Compound; Symmetry; Case; Theory; Remark; Result
Co2 Ga2 Sn1; No. 164; -; r2SCAN meta-GGA; -; max. atomic-sphere spin moment ms 0.64 μ_B
tin(II) monofluorophosphate; No. 14; point defect Pr_Sn, defect formation energy minimized over growth conditions; r²SCAN+rVV10 with HSE06 band edges; -; "defect formation energy at the valence band maximum (q = +1) -0.15 eV; defect formation energy at the valence band maximum (q = 0) 2.94 eV; defect formation energy at the valence band maximum (q = -1) 7.19 eV"
MgZr2; R-3m; -; r2SCAN meta-GGA; -; phonon cutoff energy 31 meV
Fm-3m YSb(100) on top of Fd-3m YIr2(100); -; -; r²SCAN+rVV10; -; "work of separation 2.16 J m-2; shortest nearest-neighbour distance across the interface 2.59 Å; ΔΦ (YSb relative to YIr2) -0.633 eV"
Hf3 Zr4; No. 176; -; r2SCAN meta-GGA; -; "electric field gradient Vzz at Hf 7.99 ×10²¹ V/m²; asymmetry parameter of the electric field gradient at Hf 0.22; absolute value of the nuclear quadrupole coupling constant of hafnium 651 MHz; highest-frequency Hf NQR line 139 MHz"
As in place of Si at the interface of SiO2 on 4H-SiC(0001); -; 1.74×10¹⁴ per cm²; HSE06 hybrid DFT; "an idealized interface; this method failed its lab check"; interface segregation energy relative to bulk 4H-SiC 0.02 eV
NdIrP; I41md; -; SevenNet-l3i5 (machine-learned potential); -; volume per atom 20.1 Å³/atom
Li8 Na4 Sb1 Sn3; No. 221; pH: 7; a Pourbaix diagram (r²SCAN, with tabulated energies of ions and oxides); -; "ΔG_pbx (pH 7, 1.23 V) 3.95 eV atom⁻¹; dissolved plus gaseous atom fraction on an O- and H-free basis (pH = 7, E = 1.23 V) 81 %; V(O-containing solid products)/V(parent) at pH 7, E = 1.23 V 0.3"
La1 Mg2 Zn1; No. 63; -; r2SCAN meta-GGA; -; "absorption cross section per particle volume (C_abs/V) for a small sphere immersed in water, 400 to 700 nm 20 μm²/μm³; absorption cross section per particle volume (C_abs/V) for a small sphere immersed in water, 700 to 1350 nm 3.6 μm²/μm³"
Br2 Ca1 Cl2 Rb2; No. 139; -; DFT (PBEsol); -; theoretical band gap 4.45 eV
Se6 Sr1 Ta3; No. 193; -; r²SCAN+rVV10; -; "modulus of rigidity 37.2 GPa; E 92.9 GPa; Poisson's ratio (μ) 0.25; density 7.49 g/cm³; bulk modulus 59.2 GPa; AU 0.73"
InSnVBr6; P312; -; r²SCAN+U+rVV10; -; "electron mass m* in the basal (ab) plane 2.3 mₑ; electron effective mass along the c axis 16 mₑ"
As2 Ni2 Y1; No. 129; -; r2SCAN meta-GGA; -; "Drude plasma energy ħΩ_p 3.90 eV; rms electron group velocity at EF 5.30 ×10⁵ m/s; bulk resistivity × electron mean free path 18.0 ×10⁻¹⁶ Ω m²; min. plasma freq. 3.09 eV; maximum plasma frequency 4.25 eV; resistivity scaling figure of merit ρλ for the best axis 14.8 ×10⁻¹⁶ Ω m²"
Ba1 Ca2 In4 La1; No. 166; -; r2SCAN meta-GGA; -; "modulus of rigidity 18.9 GPa; E 48.4 GPa; Poisson's ratio (μ) 0.28; density 5.35 g/cm³; bulk modulus 36.1 GPa; AU 2.0"
germanium; -; Bi_Ge–Ga_Ge; HSE06 hybrid DFT; shallow levels aren't counted; stable charge state for all Fermi levels in the gap 0 e
Sc2TiC2Bi2; R-3m; -; r²SCAN+D4; -; "interlayer slip barrier per unit area 0.79 meV/Å²; sliding energy barrier (higher value if there are two interlayer gaps) 0.79 meV/Å²"